Simulation summary

Calculations on Ca3Ce2HfP6 [C2/m, monoclinic] with HSE06 yield a calculated least direct gap of 1.29 eV, a calculated band gap with spin-orbit coupling of 0.74 eV and a calculated least direct gap with spin-orbit coupling of 1.17 eV. Calculations on GeBiTe2Se [C2, monoclinic] (+1% (001) biaxial strain, out-of-plane dimension fixed) with PET-OMat-S+D3(BJ) (machine-learned potential) (remark: without LO-TO splitting) yield a highest zone-center phonon of 290 cm-1. With rev-vdW-DF2, we obtain for the (010) surface of RuSb [Pnma] (9.5 Å film) a calculated band gap of 0.0 eV. When bulk RuSb (Pnma) is measured, the band gap is 0 eV (a metal, no gap). With HSE06, we obtain for PbBiNpO6 [P4_2nm, tetragonal] a calculated band gap of 2.1 eV. With PET-OMAD-S (machine-learned potential), we obtain for LaPdSb [F-43m, cubic] a shear modulus (Hill average) of 29.98 GPa, a Young's modulus (Hill average) of 80.57 GPa, an elastic constant C11 of 141.6 GPa, an elastic constant C12 of 58.18 GPa, an elastic constant C44 of 23.97 GPa and a Poisson's ratio (Hill average) of 0.344. Calculations on SrSn [Pnma, orthorhombic] with r2SCAN yield a nearest neighbours (Sn–Sn) of 2.93 Å and a nearest neighbours (Sr–Sn) of 3.44 Å. With r²SCAN+rVV10, we obtain for In2NiCu [P4/mmm, tetragonal] (at the lattice parameters of Mg2NiCu) a density of states within about 0.2 eV of the Fermi level of 0.220 states/eV per atom and a mean Fermi velocity of 10.84 10⁵ m/s. Calculations on Rb2NaFeO3 [Cmme, orthorhombic] with r²SCAN+U shifted to the HSE06 gap yield a refractive index at long wavelengths of 1.79, an electronic permittivity of 3.19, a refractive index at 589 nm of 1.83, a birefringence at long wavelengths of 0.014, a birefringence at 589 nm of 0.014 and a Abbe number of 21. With r2SCAN, we obtain for In2GeS4 [Pnma, orthorhombic] (T = 300 K) a lattice thermal conductivity within one 100 nm grain (a) of 0.68 W/(m K), a lattice thermal conductivity within one 100 nm grain (b) of 3.0 W/(m K) and a lattice thermal conductivity within one 100 nm grain (c) of 1.1 W/(m K). Calculations on LiTcO4·3H2O [P6_3mc, hexagonal] with r²SCAN+rVV10 yield an energy above hull of 0.0 meV/atom, a cohesive energy of 4.18 eV/atom and a density of 2.66 g/cm³. Calculations on the (10-17) surface of Y2Ni3Ir [R-3m, rhombohedral] (nonmagnetic calculation) with PBEsol yield a work function of 3.5 eV. With r²SCAN+rVV10 shifted to the HSE06 gap, we obtain for Ra2H2S [P-3m1, trigonal] a refractive index at long wavelengths of 1.96, an electronic permittivity of 3.82, a refractive index at 589 nm of 2.03, a birefringence at long wavelengths of 0.017, a birefringence at 589 nm of 0.024 and a Abbe number of 17. Calculations on K2NHS2O7 [P21/c] with r2SCAN yield a calculated least direct gap of 6.20 eV. With PET-OMat-S (machine-learned potential), we obtain for Ti2GeC [R3m] a lowest optical phonon at the zone centre (negative if imaginary) of 127.7 cm⁻¹. Calculations on ScPt2Zn [P4/mmm, tetragonal] with r2SCAN yield a density of states within about 0.2 eV of the Fermi level of 0.260 states/eV per atom. Calculations on a silicon vacancy defect in Cu2MgSiSe2S2 [Fmm2, orthorhombic] with r²SCAN with HSE06 band edges yield a unpaired electrons (charge -1) of 1 and a unpaired electrons (charge -3) of 1. With r²SCAN+rVV10, we obtain for MnFeTe2 [P-4m2] a calculated band gap of 0.6 eV. Calculations on Mg3ZnPo4 [P-43m, cubic] with r²SCAN+rVV10 yield a shear modulus of 12 GPa and a Young's modulus of 33 GPa. Calculations on Cs3MoReO8 [R3m, rhombohedral] with r2SCAN yield an electrons per atom (filled shells, Cs 5p) of 5.9, a band centre from the valence band top (filled shells, Cs 5p) of -5.96 eV, an electrons per atom (filled shells, Mo 4d) of 3.5, a band centre from the valence band top (filled shells, Mo 4d) of -2.75 eV, an electrons per atom (filled shells, Re 5d) of 3.9 and a band centre from the valence band top (filled shells, Re 5d) of -5.10 eV. Calculations on C20H22Cl2CuN2O2 [P-1, triclinic] with r²SCAN+rVV10 yield an energy above hull of 227 meV/atom, a cohesive energy of 4.79 eV/atom and a density of 1.67 g/cm³. Calculations on CdZnO2 [I4_1/amd, tetragonal] with PBEsol yield a bulk modulus of 160 GPa. Calculations on a film of rhombohedral InGaZnO4(11-20) on trigonal Te(10-10) with r²SCAN+rVV10 yield a work of separation of 0.487 J/m², a shortest distance across of 2.06 Å and an interface dipole of 0.282 eV. Calculations on a neutral palladium vacancy defect in pyrite-type PdN2 (48-atom host supercell) with PBEsol yield a calculated gap between filled and empty levels of 0.000 eV. Calculations on LaIr4Zn8 [I4/mmm, tetragonal] with r2SCAN yield a colour CIELAB (L*) of 72, a colour CIELAB (a*) of 9, a colour CIELAB (b*) of 1 and a colour CIELAB (C*) of 9.